MACE-MPA-0 (machine-learned potential) run on HfScIr2 in Pm-3m finished: bulk modulus = 166 GPa
r²SCAN run on Na2PdO3 in C2/m finished: theoretical least direct gap = 1.63 eV
rVV10 run on tetragonal Ru₃CoAl₄ in P4/mmm finished: density of states within about 0.4 eV of the Fermi level = 0.702 states/eV per atom
r2SCAN+U+rVV10 run on triclinic Ag₂PbCuBr₆ in P1 finished: net magnetic moment = 0.09 μB/atom
r2SCAN+rVV10 run on rhombohedral ferric sulfide in R-3c finished: density = 4.13 g/cm³, cohesive energy = 4.30 eV/atom; vs measured: Fe2S3 (phase not stated): density 4.3 g/cm³ (293 K)
r²SCAN run on orthorhombic Zr₂TaAu in Pmmm finished: width of hyperbolic range = 0.00 eV, mean interband ε2 from 800 to 2500 nm = 41
r2SCAN+rVV10 run on tetragonal Ta₅Se₂ (001) surface in I4/mmm, terminated by Se over Ta finished: surface energy = 0.27 J/m2
r2SCAN+U run on AlCrSbO6 in P42nm, at 600 K finished: frequency below which heat is carried (50%) = 100 cm-1, frequency below which heat is carried (90%) = 315 cm-1
GAM run on hexagonal Ba₂CoNiSb₂ in P-6m2 finished: net magnetic moment = 0.35 μB/atom
r2SCAN+rVV10 with HSE06 band edges run on orthorhombic Bi₂TeO₅(100)/cubic Si(100) finished: valence offset (film less substrate) = -1.17 eV, conduction offset (film less substrate) = 0.801 eV
HSE run on monoclinic HfZr₂GeO₈ in C2/m finished: theoretical band gap = 3.87 eV
r²SCAN run on Cd3Hg2ZnTe6 in P3m1, +2.4% biaxial strain in the (0001) plane finished: energy relative to the unstrained cell = 8.575 meV/atom, mean in-plane stress, positive in tension = 1.692 GPa
r2SCAN shifted to the HSE06 gap run on alpha-Li₃Sc₂(PO₄)₃ finished: onset of direct absorption at 1 per μm = 7.12 eV, theoretical onset above band gap = 0.14 eV, onset of direct absorption at 10 per μm = 7.27 eV, direct absorption at 589 nm = 0.00 per μm, efficiency of an ideal solar cell 0.5 μm thick by direct absorption = 0.0 %
r2SCAN+rVV10 run on monoclinic ordered GeTe₀.₅Se₀.₅ (010) surface in Pm, terminated by a half layer of GeTe over GeSe finished: surface energy = 0.40 J/m2
r2SCAN with HSE06 band edges run on cubic magnesium silicide in Fm-3m, Zn at the Mg position, at the chemical potential limit most favorable to the defect finished: formation energy with Fermi level in mid gap = 0.46 eV
r2SCAN+rVV10 run on trigonal CsRbPaBr₆ in P-31c finished: other spins edge below the valence band top = 2.25 eV, other spins edge above the conduction band bottom = 0.42 eV
r²SCAN run on cubic ScPd in Pm-3m finished: volume = 17.9 Å³/atom; vs measured: volume 17.69 Å³/atom (diffraction)
r²SCAN run on orthorhombic Zr₄ON₃ in Cmmm finished: mean Bader charge (Zr) = 1.89 e, mean Bader charge (O) = -1.53 e, mean Bader charge (N) = -2.01 e
r²SCAN run on tetragonal TaNi₂Al₃ in P4/mmm (remark: metallic, and in good metals electrons carry most of the heat) finished: electronic thermal conductivity by Wiedemann Franz at 300 K = 54 W/(m K), bulk over shear modulus = 1.92, longitudinal sound speed = 6.12 km/s, transverse sound speed = 3.39 km/s, mean sound speed = 3.78 km/s, Debye temperature = 475 K, minimum lattice thermal conductivity = 1.3 W/(m K)
r²SCAN run on monoclinic Er₂O₂Te (201) surface in C2/c finished: surface energy = 0.90 J/m2
r²SCAN run on In2ZrF11 in Ibam finished: energy above hull = 81 meV/atom, cohesive energy = 4.41 eV/atom, density = 4.46 g/cm³
r²SCAN run on tetragonal NbPdBi in I4/mmm (remark: elastically unstable) finished: elastic constant (C11) = 123 GPa, elastic constant (C12) = 129 GPa, elastic constant (C13) = 74.3 GPa, elastic constant (C33) = 170 GPa, elastic constant (C44) = 34.6 GPa, elastic constant (C66) = 50.8 GPa
r2SCAN+rVV10 run on Sr(SeH)I in P63mc finished: quadrupole coupling size (H) = 0.125 MHz, highest NQR line (H) = 0.094 MHz, field gradient Vzz (Se) = 37.6 ×10²¹ V/m², field gradient's asymmetry (Se) = 0.00, field gradient Vzz (I) = -2.45 ×10²¹ V/m², field gradient's asymmetry (I) = 0.00
r2SCAN+rVV10 run on CsCeS2F in P21/m finished: gap slope with pressure = 29.0 meV/GPa, theoretical gap slope with log volume = -0.75 eV, theoretical least direct gap slope with log volume = -0.74 eV, hydrostatic bulk modulus = 26.0 GPa
HSE06 + spin-orbit coupling run on hexagonal Sr₃(BO₃)As in P6₃/mmc, n-type carriers finished: Seebeck coefficient at 300 K (doping 1e+18 per cm³) = -328 μV/K, Seebeck coefficient at 300 K (doping 1e+19 per cm³) = -146 μV/K, Seebeck coefficient at 300 K (doping 1e+20 per cm³) = -47 μV/K
GGA-PBEsol run on trigonal lead metaantimonate in P-31m, uniaxial [1-100] strain of +1.5% finished: hole mass (harmonic mean over directions) = 0.678 m_e, energy relative to the unstrained cell = 1.477 meV/atom, uniaxial stress, positive in tension = 2.253 GPa
r2SCAN with HSE06 band edges run on tetragonal Sr₂InTaO₆ in I4/m, Mg at the In position (remark: further charges may be stable; The perfect crystal gains by a distortion that a defect or a carrier set off in another calculation, so it is probably unstable at 0 K, and these numbers are for the undistorted form) finished: emission width at 300 K (electron capture at charge 0) = 0.68 eV
r2SCAN+rVV10 run on bcc tin, without spin polarization finished: formation energy = 0.18 eV/atom; vs measured: Sn (grey, Fd-3m): formation enthalpy -2.1 kJ/mol (298 K)
r²SCAN run on triclinic HfSn(BO₃)₂ in P-1 finished: shear modulus = 39 GPa, Young's modulus = 97 GPa
r2SCAN+rVV10 run on double perovskite Cs₂AgAuCl₆ in I4/mmm finished: vibrational free energy (50 K) = 21 meV/atom, vibrational free energy (100 K) = 14 meV/atom, vibrational free energy (200 K) = -16 meV/atom, vibrational free energy (298 K) = -56 meV/atom, vibrational free energy (600 K) = -224 meV/atom, vibrational free energy (1000 K) = -506 meV/atom
r²SCAN run on orthorhombic Ba₃ReO₅Cl₂ in Cmcm finished: formation energy = -2.70 eV/atom
r²SCAN run on tetragonal TaMo₂Sn in P4₂/mmc finished: bulk modulus = 217 GPa